Simulation summary

Calculations on electron carriers in rhombohedral As2Se2S [R-3m, no. 166] with r²SCAN with spin–orbit coupling (remark: The undoped crystal's own electrons and holes change the coefficient by 10 μV/K or more up to 10¹⁸ per cm³ at 600 K and up to 10¹⁹ at 900 K, and the second set's often at heavier doping and lower temperature too. Those values hang on the gap, and on giving electrons and holes the same relaxation time. r2SCAN usually makes a gap too narrow. HSE06 gives these bands a gap of 0.80 eV) yield a (PF/τ)_max (300 K) of 11 ×10¹⁰ W/(m K² s), a (PF/τ)_max (600 K) of 35 ×10¹⁰ W/(m K² s) and a (PF/τ)_max (900 K) of 75 ×10¹⁰ W/(m K² s).

Calculations on an Ir vacancy defect in skutterudite iridium triphosphide [Im-3, no. 204] (in the growth regime where the defect forms most readily) with r²SCAN with HSE06 band edges (remark: further charges may be stable) yield an energy of defect formation with the Fermi level at the gap centre of 2.12 eV.

With r2SCAN, we obtain for monoclinic Pb4Zr3TiO12 (PZT 75/25) [Pm, no. 6] (remark: signs depend on the cell's orientation) an optical-phonon contribution to the Pockels tensor element r33 of 14.6 pm/V, an optical-phonon contribution to the Pockels tensor element r62 of -9.99 pm/V, an optical-phonon contribution to the Pockels tensor element r21 of -5.98 pm/V, an optical-phonon contribution to the Pockels tensor element r53 of -5.98 pm/V, an optical-phonon contribution to the Pockels tensor element r11 of -5.11 pm/V and an optical-phonon contribution to the Pockels tensor element r42 of 3.16 pm/V.

Calculations on cubic LaYAgGa [F-43m, no. 216] with r2SCAN yield a cell volume per atom of 25.6 Å³/atom.

With r²SCAN+U, we obtain for Mg2TaVO6 [P21/m] an electron DOS mass m_de of 4.2 m_e, an effective density of states in the conduction band at room temperature of 2.1e+20 cm^-3, a CB1–CB2 separation within the CBM spin channel of 0.06 eV, an effective hole mass of 9.8 m_e, a valence-band density-of-states effective mass of 14 m_e and an effective valence band density of states (300 K) of 1.4e+21 cm^-3.

Calculations on Y5Al2Bi [I4/mcm] with r2SCAN yield a N_4d(E_F) of Y in states/(eV·Y atom) of 0.91, a N_3p(E_F) of Al in states/(eV·Al atom) of 0.29, a N_6s(E_F) of Bi in states/(eV·Bi atom) of 0.012 and a N_6p(E_F) of Bi in states/(eV·Bi atom) of 0.058.

Calculations on orthorhombic Mg2Pd3Zn2 [Cmmm, no. 65] with r2SCAN yield a principal EFG component V_zz at the Mg site of -0.52 ×10²¹ V/m², an asymmetry parameter η of the Mg EFG tensor of 0.15, a magnitude of C_Q(Mg) of 2.50 MHz, a highest-frequency Mg NQR line of 0.747 MHz, a principal EFG component V_zz at the Zn site of 2.90 ×10²¹ V/m² and an asymmetry parameter η of the Zn EFG tensor of 0.47.

With r2SCAN, we obtain for La2Pd4AgP3 [P-4m2] a Fermi-level density of states of 0.42 per eV per atom.

Calculations on tetragonal GdBi2O4F [P4/mmm, no. 123] with r2SCAN yield a principal EFG component V_zz at the Gd site of -10.1 ×10²¹ V/m², an asymmetry parameter η of the Gd EFG tensor of 0.00, a magnitude of C_Q(Gd) of 310 MHz, a highest-frequency Gd NQR line of 155 MHz, a principal EFG component V_zz at the Bi site of -30.7 ×10²¹ V/m² and an asymmetry parameter η of the Bi EFG tensor of 0.00.

Calculations on TlMgScCl6 [P312] with r2SCAN yield a static dielectric constant ε_0 of 8.6.

Calculations on orthorhombic LiPaVS4 [Imma, no. 74] with r2SCAN yield a computed minimum direct energy gap of 0.73 eV and a computed band-gap energy (incl. SOC) of 0.49 eV.

Calculations on substitutional In on the Zn site in tetragonal CuZn2AlTe4 [I-42m, no. 121] (in the growth regime where the defect forms most readily) with r²SCAN+rVV10 with HSE06 band edges yield a formation energy E_f of the defect with charge +1 for a Fermi level at the top of the valence band of -0.34 eV and a formation energy E_f of the defect with charge -1 for a Fermi level at the top of the valence band of 2.94 eV.

With r2SCAN, we obtain for Sr4RhAg2 [C2/m] an electronic density of states near the Fermi level (within about 0.2 eV) of 0.571 states/eV per atom.

Calculations on rhombohedral Sr3La3ScSe8 [R-3m, no. 166] with r²SCAN+rVV10 (remark: metallic, and in good metals electrons carry most of the heat) yield a Pugh ratio (K/G) of 1.77, a longitudinal wave velocity of 4.32 km/s, a transverse speed of sound of 2.45 km/s, a Debye sound velocity v_D of 2.73 km/s, a Debye characteristic temperature of 261 K and a glass limit of κ_lat of 0.53 W m-1 K-1.

With r²SCAN+rVV10, we obtain for Cs3CdPu2S6 [C2/m] a cell volume per atom of 28.9 Å³/atom.

With r2SCAN, we obtain for monoclinic CaY2HfP4 [P2/m, no. 10] a C11 of 176 GPa, a C12 of 43.7 GPa, a C13 of 57.1 GPa, a C22 of 170 GPa, a C23 of 56.6 GPa and a C33 of 159 GPa.

With r²SCAN+rVV10, we obtain for monoclinic MnNbS4 [P2/m, no. 10] a magnitude of C_Q(Nb) of 43.8 MHz and a highest-frequency Nb NQR line of 7.24 MHz.

With r2SCAN, we obtain for cubic Zr7In [Fm-3m, no. 225] a R(450 nm) of 49 %, a R(550 nm) of 50 %, a R(633 nm) of 57 % and a R(650 nm) of 60 %.

With r²SCAN+rVV10, we obtain for amorphous Sn67Zn33 oxide (remark: a learned potential made the glass) an average Z*(O) of -2.05 e, an average Z*(Sn) of 4.02 e and an average Z*(Zn) of 2.22 e.

With r2SCAN, we obtain for orthorhombic SrTeO4 (strontium tellurate) [Pbcn, no. 60] a cell volume per atom of 15.4 Å³/atom. When it is measured, the volume is 15.40 Å³/atom (295 K, diffraction).

Calculations on interstitial C in monoclinic HfO2 [P21/c] with r²SCAN with HSE06 band edges (remark: further charges may be stable) yield a zero-phonon line energy E_ZPL for capture of a hole by the defect with charge +1 of 3.30 eV, a relaxation energy E_rel (hole capture, initial charge +1) of 1.52 eV, a luminescence peak if a centre of charge +1 captures a hole radiatively of 1.78 eV and a full width at half maximum of the emission band at room temperature for hole capture at charge +1 of 0.84 eV.

With r²SCAN+D3(BJ), we obtain for Mg2Zn3S5 [R3m] (+3.38% shear strain between [1-100] and [11-20]) a strain-induced change in total energy of 2.063 meV atom⁻¹ and a σ_shear of 0.956 GPa.

Calculations on δ-dinickel silicide with r2SCAN yield a cell volume per atom of 10.7 Å³/atom. Experiment gives it a volume of 10.92 Å³/atom (diffraction).

With r2SCAN, we obtain for monoclinic Sr3AlN3 [P21/c, no. 14] a Pugh ratio (K/G) of 2.11, a longitudinal wave velocity of 5.51 km/s, a transverse speed of sound of 2.97 km/s, a Debye sound velocity v_D of 3.32 km/s, a Debye characteristic temperature of 384 K and a glass limit of κ_lat of 0.96 W m-1 K-1.

With r2SCAN, we obtain for tetragonal MgMn2Pt9 [P4/mmm, no. 123] a cell volume per atom of 15.0 Å³/atom.

With r²SCAN+U, we obtain for hexagonal KCrO2 (potassium chromite) [P63/mmc, no. 194] an enthalpy of formation of -2.14 eV per atom.

Calculations on c-boron nitride (-1% axial strain in the [001] direction) with r2SCAN yield a crystallographic density D_x of 3.527 g cm⁻³, an average distance from each atom to its closest neighbor of 1.560 angstrom, a minimum first-shell coordination distance d_min of B of 1.560 angstrom, a largest B–ligand distance in the first coordination shell of 1.560 angstrom and a mean strain normal to the load axis of 0.182 %. In experiments on unstrained BN (zincblende, F-43m), the density is 3.45 g/cm³ (298 K).

With HSE06, we obtain for the (110) surface of Be2Ge2As3P [C2] (ending in half a plane of As over Be, from the bulk band edges) a surface electron affinity χ of 3.68 eV.

With r2SCAN, we obtain for monoclinic BaMg2Al2N4 [Cm, no. 8] (temperature: 300 K) a median free path ℓ of the phonons that carry heat of 87 nm, a median v_g (heat carriers) of 3.7 km/s and a median phonon lifetime (heat-carrying modes) of 23 ps.

With r2SCAN, we obtain for orthorhombic La3Rh4Sb4 [Immm, no. 71] a D(E_F) with spin-orbit interaction of 0.45 per eV per atom.

Calculations on tetragonal Ba2ZnS2F2 [P-4m2, no. 115] (temperature: 300 K) with r2SCAN yield a κ_lat (a axis) of 4.2 W m-1 K-1, a lattice thermal conductivity along the b axis of 4.2 W m-1 K-1 and a LTC along the c-axis of 2.5 W m-1 K-1.

Calculations on rhombohedral Zn3In2Te6 [R3, no. 146] with r²SCAN+rVV10 yield an enthalpy of formation of -0.48 eV per atom.